Calculations on GaInAlCo4Ge [#25] with HSE06 yield a DOS within ~0.4 eV of EF of 0.327 states/eV per atom, a spin polarisation in the vicinity of the Fermi level of -26.45 % and a maximum atom-resolved spin moment of 1.338 Bohr magnetons.
Calculations on AgLaOSe [#129] (-2% uniaxial strain along [001]) with PBEsol (remark: doubtful) yield an average high-frequency dielectric constant of 7.980 and a mean long-wavelength refractive index of 2.825.
Calculations on post-perovskite magnesium metagermanate (at 4 GPa) with SCAN+rVV10 yield a calculated band gap Eg of 3.77 eV. Measurements on MgGeO3 (Pbca) at ambient pressure find an optical gap of 5.68 eV (polycrystal, 295 K, diffuse reflectance).
Calculations on TiCuLa2S5 [#36] (at 600 K) with r2SCAN yield a cubic anharmonicity of the forces at classical thermal amplitudes as a percentage of the harmonic term of 25, a percentage contribution of four-phonon processes to the scattering of heat-carrying phonons of 12 and a percentage of lattice thermal conductivity from wave-like tunnelling of 16.
Calculations on Y3RuO7 [C2221] with r2SCAN yield a magnetic moment of 0.00 μB per atom.
Calculations on LaMoO4Cl (lanthanum chloromolybdate) [#14] with r2SCAN yield a hole mass along the b-axis of 0.93 m0 and a mh* along c of 1.9 m0.
Calculations on Ni2AgPb [I4/mmm] with MACE-MPA-0 (machine-learned potential) yield an incompressibility of 105 GPa.
Calculations on holes in MoSrBa2O6 [#12] with HSE06 + SOC yield a Seebeck coefficient (1e+18 cm⁻³ doping, 900 K) of 844 μV K⁻¹, a Seebeck coefficient (1e+19 cm⁻³ doping, 900 K) of 646 μV K⁻¹, a Seebeck coefficient (1e+20 cm⁻³ doping, 900 K) of 448 μV K⁻¹ and a Seebeck coefficient (1e+21 cm⁻³ doping, 900 K) of 255 μV K⁻¹.
Calculations on SnAu2K2S4 [#2] with r²SCAN+rVV10 yield a main component Vzz of the EFG tensor at Sn of -4.71 ×10²¹ V/m² and a tin electric field gradient (EFG) asymmetry parameter of 0.63.
With r²SCAN+rVV10, we obtain for Pm-3m HoMg(100) on P-31c Ti3O(0001) a work of separation of 2.88 J m⁻², a shortest nearest-neighbour distance across the interface of 2.81 Å and a work function of HoMg minus that of Ti3O of -1.65 eV.
With OFR2, we obtain for NiIrMo2 [#25] a ΔHf of -0.17 eV atom⁻¹.
With r²SCAN+rVV10, we obtain for MgGa2Te3Se [P1] an average net Bader charge per Mg atom of 1.61 e, an average net Bader charge per Ga atom of 0.79 e, an average net Bader charge per Te atom of -0.74 e and an average net Bader charge per Se atom of -0.97 e.
With MS1, we obtain for NaLi2Se9 [Imm2] a DOS within ~0.4 eV of EF of 0.278 states/eV per atom.
Calculations on SiSe2 (silicon diselenide) [#72] (+1.5% uniaxial strain along [100]) with SCAN0 yield a calculated smallest direct gap of 3.997 eV.
With r2SCAN, we obtain for Hf8Pd3In [P4/mmm] (remark: metallic, and in good metals electrons carry most of the heat) a ratio of bulk modulus to shear modulus of 2.56, a speed of sound (longitudinal) of 3.94 km s⁻¹, a shear wave velocity of 2.00 km s⁻¹, a mean sound velocity vm of 2.24 km s⁻¹, a Debye characteristic temperature of 246 K and a κ_min of 0.60 W/(m K).
With r²SCAN+rVV10, we obtain for ML antimony telluride supported on niobium disulfide an unrelaxed work of separation W_sep of 0.348 J m⁻², an interlayer distance of 3.21 Å, a WF of the contact of 6.29 eV and a vacuum level shift on adding the 2D layer of -1.26 eV.